HfPtSi (F-43m) (on the lattice of HfNiSi) was studied in PBEsol, where its mean NN distance equals 2.477 angstrom and its average nearest-neighbor distance at the 8-coordinate Pt site equals 2.477 angstrom.
Within PBE, KMnI4 (R-3) is found to have an atomic volume of 42.8 Å³ per atom.
GaAlN2 (R-3m) was studied in PBEsol, where its bulk modulus B equals 248 GPa.
Ti2AlC MAX phase (P63/mmc) was studied in PBEsol, where its DOS near E$_{F}$ (about ±0.2 eV) equals 0.333 states/eV per atom.
Within r²SCAN, ZnGeF6 (R-3) is found to have a Fröhlich α$_{e}$ of 3.41, a binding energy of the large electron polaron of 187.1 meV, a mode-averaged longitudinal polar-optical phonon energy of 52 meV, a clamped-ion dielectric constant ε$_{∞}$ for polaron modeling of 2.23 and a zero-frequency permittivity ε(0) used in polaron modelling of 6.0.
Within PBEsol, tetragonal ZrTi$_{3}$As$_{2}$ (#107) is found to have a density ρ of 6.51 g/cm^3 and a DOS at the Fermi level of 0.61 per eV per atom.
cubic NaIrSnH$_{6}$ (#216) was studied in r²SCAN, where its density ρ equals 5.74 g/cm^3, its energy relative to competing phases equals 94 meV/atom and its atomization energy per atom equals 2.96 eV per atom.
An isolated sheet of alpha-GeSe (#62) (2 layers) was studied in rSCAN, where its E$_{vac}$ − E$_{VBM}$ equals 4.74 eV. Measurements on GeSe (orthorhombic (GeS-type, Pnma)) find a surface ionisation energy of 5.47 eV (photoemission).
Within r²SCAN, monoclinic RbLiFe$_{2}$O$_{4}$ (#4) is found to have a ΔE$_{f}$ of -1.81 eV per atom.
Within optB88-vdW, tetragonal GaBP$_{2}$ (#115) (remark: without LO-TO splitting) is found to have a maximum zone-center phonon frequency (no LO-TO splitting) of 658 cm-1.
TlY2Te6 (I4/mmm) was studied in a learned potential, on a structure that the potential relaxed and DFT didn't, where its volume after relaxation with a machine-learning interatomic potential instead of DFT equals 30.57 Å³ per atom, its ΔE$_{f}$ with both energy and relaxation from an ML potential instead of DFT equals -0.966 eV per atom and its ΔE$_{MLIP}$ vs. competing phases (MLIP-relaxed, not DFT-relaxed) equals 57 meV/atom.
Within PBEsol, cubic NbWMo$_{2}$ (#225) is found to have an atomic volume of 15.9 Å³ per atom.
monoclinic Lu$_{3}$FeO$_{6}$ (#8) was studied in r²SCAN, where its computed min. direct gap equals 2.41 eV.
triclinic InGaS$_{2}$ (#2) was studied in r²SCAN, where its density ρ equals 4.36 g/cm^3, its energy relative to competing phases equals 48 meV/atom and its atomization energy per atom equals 3.48 eV per atom.
Within r²SCAN, NaCl-type CaTe (at 1 GPa) is found to have a m$_{e}$* of 0.36 m0.
Within r2SCAN+rVV10, tetragonal CsBC$_{2}$N$_{4}$ (#122) is found to have a ΔE$_{f}$ of -0.41 eV per atom.